Calculated properties

When SrCa<sub>2</sub>Al in P4/mmm, no. 123 is calculated with HSE12s, the N(E) within ~0.2 eV of E<sub>F</sub> is 0.854 states/eV per atom, the mean Fermi speed is 4.313 10⁵ m/s, the Voigt–Reuss–Hill shear modulus is 14.23 GPa, the E<sub>Hill</sub> is 34.65 GPa, the C<sub>11</sub> is 40.67 GPa and the C<sub>12</sub> is 5.41 GPa. When Sc<sub>5</sub>Ag<sub>4</sub>Sn in P4/mmm, no. 123 is calculated with LDA, the theoretical band gap E<sub>g</sub> is 0.0 eV. When LaNi<sub>4</sub>Ag in P-6m2, no. 187 is calculated with r²SCAN, the d<sub>NN</sub>(Ni–Ni) is 2.44 Å, the shortest Ni–Ag bond length is 2.55 Å and the shortest La–Ag bond length is 2.97 Å. We ran r²SCAN on KPa<sub>2</sub>O<sub>5</sub>F in P4/mmm, no. 123 and found that its E<sub>f</sub> is -3.6 eV atom⁻¹. When Sc<sub>3</sub>Fe<sub>2</sub>Ge<sub>4</sub> in P-1, no. 2 is calculated with r²SCAN, the main component V<sub>zz</sub> of the EFG tensor at Fe is 3.04 ×10²¹ V/m² and the asymmetry parameter of the electric field gradient at Fe is 0.95. When SrAg<sub>2</sub>SnSe<sub>4</sub> in I222, no. 23 is calculated with r²SCAN+rVV10, the E<sub>hull</sub> is 10 meV per atom, the E<sub>coh</sub> per atom is 3.62 eV atom⁻¹, the density is 5.79 g/cm3 and the formation enthalpy with spin-orbit coupling is -0.801 eV atom⁻¹. When CdAsP in P3m1, no. 156 is calculated with PBEsol, the K<sub>0</sub> is 63 GPa. When Y4PdSn3 in Pmm2 is calculated with r²SCAN, the G is 34.5 GPa, the E is 89.4 GPa, the Poisson ratio is 0.29, the density is 6.41 g/cm3, the bulk modulus B is 72.4 GPa and the universal anisotropic index is 0.99. When AgCoO<sub>2</sub>(10-10) on CuGaSe<sub>2</sub>(101) is calculated with r²SCAN+rVV10, the ideal work of separation (W<sub>sep</sub>) is 0.745 J/m^2, the smallest cross-interface atomic separation is 1.92 Å and the interfacial dipole energy is -0.544 eV. When CoPt<sub>4</sub> in I4/mmm, no. 139 is calculated with r²SCAN, the maximum local magnetic moment is 2.27 Bohr magnetons, the saturation magnetic polarisation J<sub>s</sub> is 0.54 T, the spin polarization ratio at the Fermi energy (absolute value) is 38 % and the energy advantage of parallel spin alignment over the best alternative arrangement is 7 meV per magnetic atom. When the (11-2) surface of Ti3Al7 in C2/m is calculated with r²SCAN, the WF is 4.4 eV. When LaBiTe in P4/nmm, no. 129 is calculated with r²SCAN+rVV10, the theoretical E<sub>g</sub>^SOC is 0.00 eV. When FePtO<sub>3</sub> in Cmmm, no. 65 is calculated with PBEsol, the net spin moment is 0.6 μB per atom. When Y<sub>6</sub>Mg<sub>2</sub>ON in Fm-3m, no. 225 is calculated with r²SCAN, the dip position in the reflection spectrum is 420 nm and the reflectance at the local minimum of the reflection spectrum is 44 %. We ran r²SCAN+rVV10 shifted to the HSE06 gap on C<sub>26</sub>H<sub>16</sub>N<sub>8</sub>O<sub>2</sub> in P-1, no. 2 and found that its theoretical absorption onset relative to the band gap is 0.06 eV, its E<sub>onset</sub> (direct absorption, α = 10/μm) is 1.01 eV and its ideal solar conversion efficiency of a 0.5 micron thick PV cell without phonon-assisted absorption is 16.4 %. When KCe2AgSe4 in Cmcm is calculated with r²SCAN+rVV10, the E<sub>coh</sub> per atom is 4.68 eV atom⁻¹ and the density is 5.36 g/cm3. We ran LDA on Y2AsN in P4/mmm and found that its wavenumber of the lowest-lying optical phonon at the Brillouin zone centre (negative if imaginary) is -167.0 1/cm. When Pt<sub>3</sub>In<sub>5</sub> in I4/mmm, no. 139 is calculated with r²SCAN, the K<sub>0</sub> is 116 GPa. Experiment gives PbTiO3 (P4mm) a volume of 12.68 Å³/atom (298 K, diffraction). When tetragonal lead titanate is calculated with HSE06, the volume per atom is 14 Å³/atom. When La<sub>3</sub>SnP<sub>4</sub> in Pm-3m, no. 221 is calculated with r²SCAN, the density is 5.083 g/cm3, the mean nearest-neighbor separation is 2.997 Å, the lattice constant a is 5.994 Å, the mean Sn–neighbor distance (6 nearest neighbors) is 2.997 Å and the mean La–neighbor distance (6 nearest neighbors) is 2.997 Å. When Ag vacancy in rock-salt AgCl in Fm-3m is calculated with r²SCAN with HSE06 band edges (remark: further charges may be stable; The perfect crystal gains by a distortion that a defect or a carrier set off in another calculation, so it is probably unstable at 0 K, and these numbers are for the undistorted form), the unpaired electron number in the q = 0 state is 1 and the unpaired electron number in the q = -1 state is 0.00. When Sc<sub>3</sub>ZrRu<sub>4</sub> in R-3m, no. 166 is calculated with r²SCAN, the Drude plasma frequency is 6.17 eV, the r.m.s. Fermi speed is 6.58 ×10⁵ m/s, the product of resistivity and mean free path is 9.13 ×10⁻¹⁶ Ω m², the lowest plasma frequency ω<sub>p</sub> is 6.15 eV, the max. plasma freq. is 6.18 eV and the resistivity scaling figure of merit ρλ for the best axis is 9.12 ×10⁻¹⁶ Ω m². When Y2GaSe in Cmcm is calculated with r²SCAN, the interband ε<sub>2</sub> at 3 eV is 6.1 and the interband ε<sub>2</sub> at 5 eV is 8.4. When α-boron in R-3m, no. 166 is calculated with r²SCAN, the Frohlich coupling strength for holes is 0.012, the hole-polaron binding energy E<sub>b</sub> is 1.1 meV, the polaronic hole mass is 0.28 m₀ and the effective LO phonon energy ħω_LO is 95 meV. When C<sub>16</sub>H<sub>20</sub>CoMo<sub>6</sub>N<sub>6</sub>O<sub>22</sub> in P-1, no. 2 is calculated with r²SCAN+rVV10 shifted to the HSE06 gap, the E<sub>onset</sub> (direct absorption, α = 1/μm) is 3.14 eV, the theoretical absorption onset relative to the band gap is 0.16 eV, the E<sub>onset</sub> (direct absorption, α = 10/μm) is 4.83 eV, the absorption coefficient at 589 nm from direct transitions is 0.00 per μm and the ideal solar conversion efficiency of a 0.5 micron thick PV cell without phonon-assisted absorption is 3.0 %. We ran mBJ on AuCu2VSe4 in P-42m and found that its harmonic average of the effective mass of holes over crystal directions is 0.616 m₀. We ran r²SCAN on SrPd<sub>4</sub>As<sub>2</sub> in Cmmm, no. 65 and found that its E<sub>f</sub> is -0.7 eV atom⁻¹. When TaPd6Ga in P4/mmm is calculated with r²SCAN, the product of resistivity and electron mean free path along the least favourable axis is 45.3 ×10⁻¹⁶ Ω m². When K<sub>2</sub>CaIBr<sub>3</sub> in Cm, no. 8 (+3% uniaxial strain parallel to [010]) is calculated with MACE-MPA-0 (machine-learned potential), the E<sub>strain</sub> is 2.592 meV per atom and the applied uniaxial stress (σ > 0 for tension) is 0.747 GPa. As measured, HgS (P3121) has a formation enthalpy of -58.16 kJ/mol (298 K, red form). As measured, HgS (phase not stated) has a cohesive energy of 398.3 kJ/mol (enthalpy of atomisation at 298 K). As measured, HgS (trigonal, red, P3121) has a density of 8.1 g/cm³ (293 K). When HgS in Fddd is calculated with r²SCAN+rVV10, the E<sub>hull</sub> is 206 meV per atom, the E<sub>coh</sub> per atom is 1.94 eV atom⁻¹, the density is 5.71 g/cm3 and the formation enthalpy with spin-orbit coupling is -0.045 eV atom⁻¹. When n-type carriers in Mg<sub>2</sub>Al<sub>2</sub>Te<sub>2</sub>Se<sub>3</sub> in P-3m1, no. 164 is calculated with r²SCAN with spin–orbit coupling, the maximum power factor per unit relaxation time (PF/τ) at room temperature is 13 ×10¹⁰ W/(m K² s), the maximum power factor per unit relaxation time (PF/τ) at 600 K is 34 ×10¹⁰ W/(m K² s) and the maximum power factor per unit relaxation time (PF/τ) at 900 K is 60 ×10¹⁰ W/(m K² s). As measured, TlCl (Pm-3m) has a refractive index of 2.198 (at 750 nm). We ran revPBE on CsCl-type thallium chloride (remark: of the electrons alone, at long wavelengths) and found that its refractive index n is 2.14 and its birefringence magnitude is 0.000.